{"compound": "L10 FeNi", "space_group": "P4/mmm", "method": "MEAM (force field)", "V/N [Å³ per atom]": 11.5, "expt.": "volume = 11.49 Å³/atom (diffraction)"}
{"compound": "Ba2Ga3Al4Ge", "space_group": "P-4m2", "system": "+4.5% biaxial strain in the (001) plane", "method": "PET-MAD-S 1.6 (machine-learned potential)", "V/N [Å³ per atom]": 24.1}
{"compound": "Rb3BAs2", "space_group": "C2/c", "system": "at 1.5 GPa", "method": "r2SCAN", "V/N [Å³ per atom]": 32.3, "expt.": "Rb3BAs2 (C2/c) at ambient pressure: volume = 34.62 Å³/atom (diffraction)"}
{"compound": "C18H10Cl2", "space_group": "P-1", "system": "at 2 GPa", "method": "CHGNet 0.3.0+D3(BJ) (machine-learned potential)", "remark": "doubtful: it relaxed to a cell whose proportions differ from the given one's by over 8%", "V/N [Å³ per atom]": 9.0, "expt.": "C18H10Cl2 (P-1) at ambient pressure: volume = 10.80 Å³/atom (293 K, diffraction)"}
{"compound": "perovskite YGaO3", "method": "PBEsol", "V/N [Å³ per atom]": 10.9}
{"compound": "ZrOTe", "space_group": "P4/nmm", "method": "HSE06+D3", "V/N [Å³ per atom]": 18.4}
{"compound": "SnSb2O6", "space_group": "C2/c", "method": "SOGGA11", "V/N [Å³ per atom]": 13.3}
{"compound": "Er3Cu3Sb4", "space_group": "I-43d", "method": "r2SCANh", "V/N [Å³ per atom]": 21.3}
{"compound": "zirconium phosphate tungstate", "space_group": "Pbcn", "method": "r2SCAN", "V/N [Å³ per atom]": 15.8}
{"compound": "Sc4In5Ga2", "space_group": "P2/m", "method": "r2SCAN", "V/N [Å³ per atom]": 21.4}
{"compound": "Mn3MoN4", "space_group": "I-42m", "method": "r2SCAN", "V/N [Å³ per atom]": 12.3}
{"compound": "CaAuInAl", "space_group": "Cmc21", "method": "r2SCAN", "V/N [Å³ per atom]": 21.7}
{"compound": "NbB3", "space_group": "R-3m", "method": "vdW-DF3-opt2", "V/N [Å³ per atom]": 9.9}
{"compound": "Be2SbO3F", "space_group": "R3", "method": "r2SCAN+rVV10", "V/N [Å³ per atom]": 11.8}
{"compound": "Zn2Ga2O5", "space_group": "Cmcm", "method": "r2SCAN", "V/N [Å³ per atom]": 11.6}
{"compound": "La4Pd2Zn2BC", "space_group": "I4/mmm", "system": "uniaxial strain ε = +2.4% along [100]", "method": "PBEsol", "V/N [Å³ per atom]": 22.5}